Computed values

Formula & Symmetry & System & measured & Method & Remark & Result \\
\hline
alpha-quartz GeO2 & P3121 & N on O's site next to Si on Ge's site & - & HSE06 & the host may rearrange around N_O–Si_Ge(+2) & trap level Et − Ev (+/2+) 1.10 eV; trap depth Ec − Et (+/2+) 4.36 eV \\
Ta₄InGa & C2/m & +1% biaxial strain in the (001) plane & - & r2SCAN & - & longest In bond length in the first coordination shell 2.985 angstrom; lattice strain perpendicular to the (001) planes -1.317 % \\
Nb₂PdPt₃ & Pmm2 & - & - & r2SCAN & - & B0 250 GPa \\
CuAsO3 & R-3 & holes & - & r²SCAN + spin-orbit coupling & The undoped crystal's own electrons and holes change the coefficient by 10 μV/K or more up to 10²¹ per cm³ at 300 K, up to 10²¹ at 600 K and up to 10²¹ at 900 K, and the second set's often at heavier doping and lower temperature too. Those values, of which some even have their sign reversed, hang on the overlap, and on giving electrons and holes the same relaxation time. r2SCAN can close a real gap. HSE06 gives these bands a gap of 0.80 eV; The holes are so heavy that they may hop rather than move in bands, which the calculation assumes & thermopower S with 1e+18 carriers/cm³ at 900 K -66 μV/K; thermopower S with 1e+19 carriers/cm³ at 900 K -66 μV/K; thermopower S with 1e+20 carriers/cm³ at 900 K -67 μV/K; thermopower S with 1e+21 carriers/cm³ at 900 K -66 μV/K \\
ZrTi₂Ta & P4/mmm & - & - & r2SCAN & - & E_f 0.06 eV/atom \\
Mg₄MnTa₃N₈ & R3̄m & - & - & r2SCAN & - & mean Mg Bader volume 4.7 Å³; mean Mn Bader volume 8.7 Å³; mean Ta Bader volume 9.9 Å³; mean N Bader volume 13.7 Å³ \\
PbSnS2 & Pmc21 & - & - & HSE06 & - & calculated smallest direct band-gap energy Eg,dir 1.58 eV \\
C2H8N2 & P21/c & at 3 GPa & - & HSE06+D3 & doubtful & harmonic average of the effective mass of holes over crystal directions 1.047 m₀ \\
Cs₂NiBrCl₅ & I4mm & - & - & r2SCAN & doubtful & harmonic average of the effective mass of holes over crystal directions 1.657 m₀ \\
Ca₂Sn₅Te₈ & P4/mmm & - & - & r2SCAN & - & net magnetic moment μ 0.00 μB per atom \\
Ba₂CN₂BrI & Cm & at 3 GPa & - & r2SCAN & - & lowest ω_opt(Γ) (< 0 if imaginary) 61.27 cm^-1; average electronic part of the relative permittivity 3.539; n_avg (long-wavelength limit, mean over directions) 1.881 \\
tolbachite (copper dichloride) & - & - & - & r²SCAN+rVV10 & - & effective mass of holes at 30° to the bc-plane normal 2.5 m₀; b-axis hole mass mh,b 2.9 m₀; hole effective mass at 30° from the c axis 30 m₀ \\
Y₂Pd₃Si₂ & C2/m & - & - & r2SCAN & metallic, and in good metals electrons carry most of the heat & bulk-to-shear modulus ratio 2.38; speed of sound (longitudinal) 5.15 km/s; transverse sound velocity 2.67 km/s; average elastic wave velocity vm 2.99 km/s; Debye temperature θD 339 K; amorphous limit of the lattice thermal conductivity 0.85 W/(m·K) \\
Ti₂Ag₃ & I4/mmm & - & - & r2SCAN & - & DOS within ~0.4 eV of EF 0.658 states/eV per atom; spin polarisation in the vicinity of the Fermi level 10.13 %; largest atomic spin magnetic moment 0.824 μB \\
BaAg₂Ge₂ & I4/mmm & +0.8% uniaxial strain along [100] & - & MVS & - & DOS within ~0.2 eV of EF 0.362 states/eV per atom \\
Ta5Sb4 & I4/m & - & volume = 20.62 Å³/atom (293 K, diffraction) & r2SCAN & - & atomic volume 21.1 Å³/atom \\